Calculated properties

Crystal	Space group	Case	Functional	Remark	Maximum zone-center phonon frequency (no LO-TO splitting) [cm^-1]	experiment
MnNi<sub>7</sub>	Fm-3m, no. 225	biaxially strained by -1.5% in the (001) plane	PBEsol	without LO-TO splitting	321	-
ordered BeSiP<sub>0.5</sub>Sb<sub>1.5</sub>	C2, no. 5	-	HSE06	without LO-TO splitting	566	-
Mg<sub>2</sub>AgCl<sub>5</sub>	Cmcm, no. 63	-	PBEsol	without LO-TO splitting	349	-
MnZrNbO<sub>6</sub>	P4<sub>2</sub>nm, no. 102	-	r2SCAN+U	has imaginary modes; without LO-TO splitting	786	-
CoPt<sub>3</sub>	P4/nmm, no. 129	-	EAM (force field)	without LO-TO splitting	269	-
V12Ga2SiGe	Fm-3	-	PET-OMat-S (machine-learned potential)	without LO-TO splitting	344	-
Ba4BiAsO8	Cmmm	+1.5% uniaxial strain along [100], other dimensions held	MACE-MPA-0 (machine-learned potential)	without LO-TO splitting	585	-
FeCN<sub>2</sub>	P6<sub>3</sub>/mmc, no. 194	-	r2SCAN+U	without LO-TO splitting	2222	-
YRu2GeSi	I4mm	+3% biaxial strain in the (001) plane, other dimensions held	PET-OMat-S (machine-learned potential)	without LO-TO splitting	354	-
IrPdGe<sub>2</sub>Si<sub>2</sub>	R-3m, no. 166	-	MACE-MPA-0 (machine-learned potential)	without LO-TO splitting	280	-
SrLiBi	P-6m2, no. 187	-	r2SCAN	without LO-TO splitting	362	-
Cs<sub>2</sub>LiInCl<sub>6</sub>	P-3m1, no. 164	+1.5% axial strain in the [1-100] direction	PET-OMat-S (machine-learned potential)	without LO-TO splitting	310	unstrained Cs2LiInCl6 (R-3m): highest zone-centre phonon 321 cm⁻¹ (powder, Raman)